DFT results

Q: What does DFT (PBEsol) give for Al2AsSb in P-4m2 (+2% biaxial strain in the (001) plane, other dimensions held)?
A: The softest optical mode frequency at q = 0 (negative if unstable) is 79.90 cm^-1.

Q: What does DFT (PBE) give for rock-salt MgS in Fm-3m?
A: The effective mass of electrons is 0.35 m_e.

Task: estimate the r2SCANh result for B3 MgSe.
Answer: formation energy from the elements -1.51 eV atom⁻¹
Experiment gives MgSe (Fm-3m) a formation enthalpy of -1.52 eV/atom (powder, tabulated experimental enthalpy).

Q: What does optB88-vdW give for zinc-blende ZnS in F-43m (-1.5% biaxial strain in the (001) plane)?
A: The cell volume per atom is 19.8 Å³ per atom.
Experiment gives unstrained ZnS (F-43m) a volume of 19.09 Å³/atom (diffraction).

Task: estimate the r2SCAN+U result for RbFe2OF5 in I41md, tetragonal.
Answer: highest magnetic moment on any atom 3.84 Bohr magnetons, Js 0.00 T and energy by which FM order is favored over the best competing order -171.2 meV per magnetic atom

Q: What does r2SCAN meta-GGA give for K2Mn2MoN4 in P42/nnm?
A: The largest altermagnetic splitting between spin-up and spin-down bands is 0.75 eV, the average altermagnetic (AM) splitting of opposite-spin bands is 0.287 eV and the E(lowest non-altermagnetic order) − E(lowest altermagnetic order) is 0.4 meV per magnetic atom.

Q: What does HSE06 hybrid DFT give for TlBa3N3 in P63/m, hexagonal?
A: The calculated VBM–CBM gap is 1.14 eV.

Q: What does r2SCAN meta-GGA give for TaGeC2 in R3m, rhombohedral?
A: The softest optical mode frequency at q = 0 (negative if unstable) is 101.9 cm^-1.

Task: estimate the DFT (PBEsol) result for MgPdBi in F-43m, cubic.
Answer: bulk modulus B 80 GPa

Task: estimate the r2SCAN meta-GGA result for Ti3Co6Ge2As in I4/mmm, tetragonal.
Answer: highest magnetic moment on any atom 1.29 Bohr magnetons, Js 0.55 T, magnitude of the spin polarisation P at the Fermi energy 100 % and energy by which FM order is favored over the best competing order 111 meV per magnetic atom

Q: What does DFT (PBEsol) give for ThCr2Si2-type SrCo2Si2?
A: The intrinsic (phonon-limited) resistivity along the easy transport direction at 300 K is 13.70 μΩ-cm, the ratio of the resistivity along the least conductive direction to that along the most conductive is 1.57, the Ziman resistivity ρe-ph at T = 77 K is 2.59 μΩ-cm, the phonon-limited temperature coefficient of resistivity α (300 K) is 0.38 % per K, the τ_Drude(300 K) is 19.7 fs and the PBEsol plasma energy is 3.71 eV.

Task: estimate the GFN1-xTB (tight binding) result for w-BN (8 GPa).
Answer: cell volume per atom 5.8 Å³ per atom
In the lab, BN (F-43m) at ambient pressure shows a volume of 5.91 Å³/atom (diffraction).

Task: estimate the DFT (PBEsol) result for CaCSe3 in R-3c, rhombohedral.
Answer: calculated density 3.729 g/cc, mean NN distance 2.069 angstrom, lattice parameter a 6.465 angstrom, c 21.33 angstrom and mean distance between the Se site and its first-shell neighbors 1.855 angstrom

Task: estimate the r2SCAN meta-GGA result for Zr2CS MAX phase in P63/mmc.
Answer: formation energy from the elements -1.48 eV atom⁻¹

Q: What does r2SCAN meta-GGA give for ordered Ba0.5Sr0.5ZrO3 in P4/mmm, tetragonal (+2.4% strain along [001], no Poisson relaxation)?
A: The strain-induced change in total energy is 7.598 meV atom⁻¹ and the applied uniaxial stress (σ > 0 for tension) is 7.014 GPa.

Task: estimate the DD-r2SCANH with spin-orbit coupling result for CaZrO3 in R3c, rhombohedral.
Answer: calculated VBM–CBM gap 7.12 eV

Task: estimate the HSE06 hybrid DFT result for SrLuAlO4 in I4mm, tetragonal.
Answer: calculated VBM–CBM gap 5.49 eV

Task: estimate the r2SCAN meta-GGA result for TiGeSi in Fdd2.
Answer: cell volume per atom 14.9 Å³ per atom

Task: estimate the DFT (PBEsol) result for Mg2Pt2B in P4/mbm, tetragonal (wavelength: 633, thickness: 10).
Answer: smallest principal value of ħω_p 4.49 eV, principal plasma energy ratio ħω_p,mid/ħω_p,max 0.64, R at 633 nm 47 %, localized surface plasmon resonance quality factor −ε1/ε2 at 633 nm 0.00, perceptual lightness L* 73 and a* (redness/greenness) 2

Q: What does r2SCAN meta-GGA give for rhombohedral SrUO4?
A: The static dielectric constant ε0 is 19.3.

Task: estimate the DFT (PBEsol) result for L12 Ag3Mg in Pm-3m.
Answer: bulk modulus B 95 GPa

Q: What does r2SCAN meta-GGA give for LuNiZn4 in P-6m2?
A: The calculated density is 8.96 g/cc, the formation energy ΔEcp relative to the most competing phases is -5 meV atom⁻¹, the cohesive energy Ec is 2.83 eV atom⁻¹ and the electronic DOS g(EF) is 0.45 per eV per atom.

Q: What does HSE06@PBE give for ordered Sn0.5Si0.5O2 in P21, monoclinic (+1.5% strain along [001], no Poisson relaxation)?
A: The calculated VBM–CBM gap is 4.94 eV.

Q: What does SevenNet-l3i5 (machine-learned potential) give for AuCd in P63/mmc, hexagonal (using the AuSn cell parameters)?
A: The softest optical mode frequency at q = 0 (negative if unstable) is 61.57 cm^-1.

Q: What does r2SCAN meta-GGA give for rock-salt TiN ([001] axis strained uniaxially by +1.2%)?
A: The intrinsic resistivity at 300 K is 17.9 μΩ-cm.
Measurements on unstrained TiN (Fm-3m) find a resistivity of 21.7 μΩ cm (bulk).

Q: What does DFT-LDA give for Ni3Pb2O2 in R-3m, rhombohedral?
A: The electronic DOS in a window of about ±0.2 eV centered on the Fermi energy is 0.426 states/eV per atom.

Task: estimate the r2SCAN meta-GGA result for a (11-20)-oriented HfZr2 surface in P6/mmm, hexagonal.
Answer: surface energy 1.96 J m⁻²

Q: What does PBE+D3 give for antifluorite Li2O (-2% isotropic strain within the (001) plane)?
A: The cell volume per atom is 7.7 Å³ per atom.
In the lab, unstrained Li2O (Fm-3m) shows a volume of 8.22 Å³/atom (diffraction).

Q: What does r2SCAN+rVV10 give for Cs3Sn2I2Br5 in I4/mmm, tetragonal?
A: The magnetic moment is 0.00 Bohr magnetons per atom.

Task: estimate the DFT (PBE) result for RuTi2C2N in P-3m1.
Answer: electronic DOS in a window of about ±0.2 eV centered on the Fermi energy 0.637 states/eV per atom

Q: What does DFT (PBE) give for NaI in Fm-3m, cubic?
A: The effective mass of electrons is 0.27 m_e.

Task: estimate the r2SCAN meta-GGA result for LiLuZnN2 in P3m1, trigonal.
Answer: calculated density 8.28 g/cc, formation energy ΔEcp relative to the most competing phases 29 meV atom⁻¹ and cohesive energy Ec 4.42 eV atom⁻¹